Benchmark for C40 CrSi2

Young's modulus: calculated: HSE06 434 GPa; PET-OMAD-S (machine-learned potential) 345.3 GPa; MACE-MPA-0 (machine-learned potential) 339.7 GPa; r²SCAN 416 GPa; PBE 371.6 GPa; LDA 411 GPa; PW91 363.4 GPa; r2SCAN+rVV10 422 GPa; PBEsol 396.9 GPa | measured: 354.6 GPa; 347 GPa
Thermal expansion at 300 K: calculated: PET-OMAD-S (machine-learned potential) 7.837 10⁻⁶/K; r²SCAN 7.5 10⁻⁶/K; PBEsol 7.53 10⁻⁶/K | measured: 13 10⁻⁶/K (hexagonal); 12.9 10⁻⁶/K; 12.1 10⁻⁶/K (powder, 295 to 800 K, X-ray diffraction of Dasgupta et al.)
Heat capacity at 300 K: calculated: PBEsol 61.38 J/(K mol CrSi2); PET-OMAD-S (machine-learned potential) 61.92 J/(K mol CrSi2); r²SCAN 60.81 J/(K mol CrSi2) | measured: 63.73 J/(mol K) (heat capacity, 300 K)